First-principles data

According to RPBE+U, O6Si2Ti (space group C222) has a directionally averaged hole effective mass (harmonic mean) of 2.215 m_e.

According to DFT (PBEsol), ScYAlN3 (space group P3m1) (remark: doubtful: the gap is so narrow that the bands may be inverted) has a directionally averaged hole effective mass (harmonic mean) of 0.421 m_e.

At the DFT (PBEsol) level, ordered Ga0.5Al0.5N (space group P3m1) (lattice fixed to that of InAlN2) shows a directionally averaged hole effective mass (harmonic mean) of 0.454 m_e.

At the DFT (PBEsol) level, wurtzite zinc sulfide (space group P63mc) shows a directionally averaged hole effective mass (harmonic mean) of 0.426 m_e, a Hill-averaged shear modulus GH of 33.88 GPa, a VRH-averaged elastic modulus E of 88.96 GPa, an elastic modulus C11 of 127.0 GPa and an elastic modulus C12 of 60.70 GPa. As measured, it has a hole mass of 1.4 m_e (along c, top), a shear modulus of 33.3 GPa (single crystal), a Young's modulus of 87.3 GPa (single crystal), a C11 of 124 GPa (single crystal, ultrasonic) and a C12 of 66.3 GPa.

According to PBEsol+D3, B1 calcium sulfide (uniaxially strained by -2% along [001]) has a directionally averaged hole effective mass (harmonic mean) of 0.452 m_e.

At the DFT-LDA level, boron nitride (BN) (space group P-6m2) (-3% biaxial strain parallel to (0001)) (remark: doubtful) shows a directionally averaged hole effective mass (harmonic mean) of 0.842 m_e.

At the r2SCAN meta-GGA level, InAlN2 (space group R3m) shows a directionally averaged hole effective mass (harmonic mean) of 0.420 m_e.

According to DFT-LDA, AgAlSSe (space group I212121) (remark: doubtful) has a directionally averaged hole effective mass (harmonic mean) of 0.499 m_e.

According to optB88-vdW, a sheet of ordered W0.5Mo0.5S1.25Se0.75 (+3.6% in-plane uniaxial strain perpendicular to the shortest lattice vector, other dimensions fixed) has a directionally averaged hole effective mass (harmonic mean) of 1.948 m_e, an E_strained − E_unstrained of 14.95 meV per atom and a uniaxial stress as force per unit width (positive for tension) of 4.201 N/m.

At the DFT-LDA level, fluorite CdF2 (space group Fm-3m) shows a directionally averaged hole effective mass (harmonic mean) of 2.809 m_e.

At the DFT-LDA level, ordered Zn0.5Hg0.5S (space group P3m1) shows a directionally averaged hole effective mass (harmonic mean) of 0.174 m_e.

According to DFT (PBEsol), magnesium metagermanate (MgGeO3) (space group C2/m) (+3% biaxial strain parallel to (001)) (remark: doubtful) has a directionally averaged hole effective mass (harmonic mean) of 1.252 m_e.

At the DFT (PBEsol) level, A-type lanthanum oxide (uniaxially strained by -2.4% along [0001]) (remark: doubtful) shows a directionally averaged hole effective mass (harmonic mean) of 1.720 m_e.

At the DFT (PBEsol) level, tetragonal rutile tin dioxide shows a directionally averaged hole effective mass (harmonic mean) of 1.415 m_e.